{"compound": "RuIn3", "space_group": "P42/mnm", "system": "-0.75% biaxial strain in the (110) plane", "method": "EV93", "theoretical band gap Eg [eV]": 0.28}
{"compound": "Sc5Ru4Au", "space_group": "P4/mmm", "system": "(101) surface, 9.4 Å film", "method": "HSE06", "theoretical band gap Eg [eV]": 0.00}
{"compound": "rhombohedral Cr2Se3", "space_group": "R-3", "system": "-3% biaxial strain in the (0001) plane", "method": "optB86b-vdW", "theoretical band gap Eg [eV]": 0.00}
{"compound": "Rh4Pd2In2C", "space_group": "No. 139", "method": "r2SCAN", "theoretical band gap Eg [eV]": 0.00}
{"compound": "CrCuAl", "space_group": "No. 129", "method": "HSE06", "theoretical band gap Eg [eV]": 0.00}
{"compound": "CoPa2S6", "space_group": "No. 14", "method": "HSE06", "theoretical band gap Eg [eV]": 1.06}
{"compound": "CeSeF", "space_group": "No. 129", "method": "HSE06", "theoretical band gap Eg [eV]": 1.89}
{"compound": "CmCoH4", "space_group": "No. 63", "method": "r2SCAN", "theoretical band gap Eg [eV]": 0.44}
{"compound": "Hf2In2C", "space_group": "No. 166", "method": "HSE06", "theoretical band gap Eg [eV]": 0.00}
{"compound": "Ag2FeCuP2O8", "space_group": "No. 81", "system": "+1.5% [001] uniaxial strain", "method": "HSE06", "remark": "doubtful: it relaxed to a cell whose proportions differ from the given one's by over 8%", "theoretical band gap Eg [eV]": 1.46}
{"compound": "CeNdH2Br4", "space_group": "No. 187", "method": "HSE06", "remark": "4f levels left out", "theoretical band gap Eg [eV]": 4.06}
{"compound": "LaNiIO6", "space_group": "No. 149", "method": "HSE06", "theoretical band gap Eg [eV]": 3.94}
{"compound": "Sr3YZn4 (110) surface", "space_group": "No. 123", "system": "d_slab = 7.9 Å", "method": "r2SCAN", "theoretical band gap Eg [eV]": 0.00}
{"compound": "Mn2FeGaN", "space_group": "No. 123", "method": "r2SCAN", "theoretical band gap Eg [eV]": 0.00}
{"compound": "tetragonal CsPb2Br5", "system": "r2SCAN+rVV10 optimized structure", "method": "evGW0", "theoretical band gap Eg [eV]": 4.96, "measured": "optical gap 3.54 eV (tetragonal layered, powder, solid-state electronic absorption)"}
{"compound": "monoclinic zinc diarsenide", "method": "GW (G0W0 from r2SCAN)", "theoretical band gap Eg [eV]": 1.00, "measured": "band gap 0.98 eV (300 K, exciton line in transmission plus binding energy)"}